Simulation summary

At the r2SCAN level, rhombohedral Ca2YSbO6 (#146) shows a shear modulus of 72.1 GPa, an E-modulus of 185 GPa, a Poisson's ratio (μ) of 0.28, a density of 4.77 g/cm^3, a bulk modulus of 139 GPa and a universal anisotropy factor AU of 0.29. At the r2SCAN+rVV10 level, rhombohedral BN shows a shear modulus of 102 GPa, an E-modulus of 248 GPa, a Poisson's ratio (μ) of 0.22, a density of 2.34 g/cm^3, a bulk modulus of 35.6 GPa and a universal anisotropy factor AU of 65. Experimentally, it has a density of 2.25 g/cm³ (rhombohedral) and a bulk modulus of 33.4 GPa (rhombohedral, energy-dispersive XRD). Experimentally, BN (cubic, F-43m) has a shear modulus of 409 GPa (isotropic average) and a Poisson's ratio of 0.121 (298 K, isotropic aggregate average from single-crystal elastic constants). Experimentally, BN (phase not stated) has a Young's modulus of 85.5 GPa (ceramic, 298 K, parallel to grain). At the r2SCAN level, tetragonal SrVCoP2 (#119) shows a shear modulus of 41.3 GPa, an E-modulus of 106 GPa, a Poisson's ratio (μ) of 0.28, a density of 4.83 g/cm^3, a bulk modulus of 79.7 GPa and a universal anisotropy factor AU of 0.68. At the r2SCAN level, B2 TiCo (#221) shows a shear modulus of 90 GPa and an E-modulus of 226 GPa. As measured, it has a shear modulus of 54 GPa and a Young's modulus of 143 GPa. According to r2SCAN, tetragonal CrRh5Al4 (#123) has a shear modulus of 108 GPa, an E-modulus of 275 GPa, a Poisson's ratio (μ) of 0.27, a density of 8.38 g/cm^3, a bulk modulus of 204 GPa and a universal anisotropy factor AU of 0.30. At the r2SCAN level, orthorhombic WCoNi (#44) shows a shear modulus of 72.6 GPa, an E-modulus of 200 GPa, a Poisson's ratio (μ) of 0.37, a density of 13.6 g/cm^3, a bulk modulus of 264 GPa and a universal anisotropy factor AU of 20. At the r2SCAN level, CaMgGeO4 olivine shows a shear modulus of 54.5 GPa, an E-modulus of 139 GPa, a Poisson's ratio (μ) of 0.28, a density of 3.73 g/cm^3, a bulk modulus of 104 GPa and a universal anisotropy factor AU of 0.19. According to r2SCAN, tetragonal ScCoNi2C (#123) has a shear modulus of 71.4 GPa, an E-modulus of 191 GPa, a Poisson's ratio (μ) of 0.34, a density of 6.83 g/cm^3, a bulk modulus of 193 GPa and a universal anisotropy factor AU of 1.5. At the r2SCAN level, tetragonal YZr2Ga9 (#123) shows a shear modulus of 39.5 GPa, an E-modulus of 104 GPa, a Poisson's ratio (μ) of 0.31, a density of 7.03 g/cm^3, a bulk modulus of 93.2 GPa and a universal anisotropy factor AU of 0.01. According to r2SCAN, rhombohedral V2IrC (#160) has a shear modulus of 156 GPa, an E-modulus of 398 GPa, a Poisson's ratio (μ) of 0.27, a density of 11.2 g/cm^3, a bulk modulus of 291 GPa and a universal anisotropy factor AU of 0.12. At the r2SCAN level, HfNbB4 (P6/mmm) shows a shear modulus of 234 GPa, an E-modulus of 548 GPa, a Poisson's ratio (μ) of 0.17, a density of 9.13 g/cm^3, a bulk modulus of 275 GPa and a universal anisotropy factor AU of 0.16. As measured, Nb0.5Hf0.5B2 (alloy, P6/mmm) has a Young's modulus of 586 GPa (97.4% dense, micro-indentation at 3 N). At the r2SCAN level, Nb2W3Mo2 (C2/m) shows a shear modulus of 113 GPa, an E-modulus of 296 GPa, a Poisson's ratio (μ) of 0.31, a density of 13.5 g/cm^3, a bulk modulus of 262 GPa and a universal anisotropy factor AU of 0.22. According to r2SCAN, ZnMnSnS4 (Imma) has a shear modulus of 33.5 GPa, an E-modulus of 87.4 GPa, a Poisson's ratio (μ) of 0.30, a density of 4.25 g/cm^3, a bulk modulus of 74.1 GPa and a universal anisotropy factor AU of 0.75. According to r2SCAN+rVV10, Sm3TiSb5 (P63/mcm) has a shear modulus of 38.2 GPa, an E-modulus of 97.5 GPa, a Poisson's ratio (μ) of 0.28, a density of 7.92 g/cm^3, a bulk modulus of 72.8 GPa and a universal anisotropy factor AU of 0.11. According to r2SCAN, tetragonal Rh4ZnAl5 (#123) has a shear modulus of 85.3 GPa, an E-modulus of 221 GPa, a Poisson's ratio (μ) of 0.29, a density of 7.53 g/cm^3, a bulk modulus of 177 GPa and a universal anisotropy factor AU of 0.35. At the r2SCAN level, monoclinic Ti5Bi2 (#12) shows a shear modulus of 58.9 GPa, an E-modulus of 149 GPa, a Poisson's ratio (μ) of 0.27, a density of 8.19 g/cm^3, a bulk modulus of 106 GPa and a universal anisotropy factor AU of 0.42. According to r2SCAN, rhombohedral Sc2S3 (#167) has a shear modulus of 38.9 GPa, an E-modulus of 102 GPa, a Poisson's ratio (μ) of 0.31, a density of 2.92 g/cm^3, a bulk modulus of 87.8 GPa and a universal anisotropy factor AU of 0.18. When Sc2S3 (orthorhombic, Fddd) is measured, the density is 2.91 g/cm³ (298 K). At the r2SCAN level, tetragonal HfPt9Ga2 (#123) shows a shear modulus of 83.2 GPa, an E-modulus of 224 GPa, a Poisson's ratio (μ) of 0.34, a density of 18.7 g/cm^3, a bulk modulus of 239 GPa and a universal anisotropy factor AU of 0.19. According to r2SCAN+rVV10, rhombohedral CdAlSbTe (#160) has a shear modulus of 22.1 GPa, an E-modulus of 57.7 GPa, a Poisson's ratio (μ) of 0.31, a density of 5.11 g/cm^3, a bulk modulus of 49.4 GPa and a universal anisotropy factor AU of 0.65. At the r2SCAN+rVV10 level, rhombohedral SiP (#160) shows a shear modulus of 31.3 GPa, an E-modulus of 75.2 GPa, a Poisson's ratio (μ) of 0.20, a density of 2.38 g/cm^3, a bulk modulus of 27.1 GPa and a universal anisotropy factor AU of 7.2. Experiment gives SiP (Cmc21) a density of 2.4 g/cm³ (powder). At the r2SCAN+rVV10 level, monoclinic CaLaMgTaO6 (#7) shows a shear modulus of 86 GPa and an E-modulus of 218 GPa. At the r2SCAN+rVV10 level, AlAsO4 (Cmmm) shows a shear modulus of 162 GPa and an E-modulus of 397 GPa. According to r2SCAN, WC-type VN has a shear modulus of 279 GPa and an E-modulus of 664 GPa. As measured, VN (NaCl type, Fm-3m) has a shear modulus of 142 GPa and a Young's modulus of 357 GPa. According to r2SCAN+U, monoclinic MnTiO(PO4) (#15) has a shear modulus of 70 GPa and an E-modulus of 182 GPa.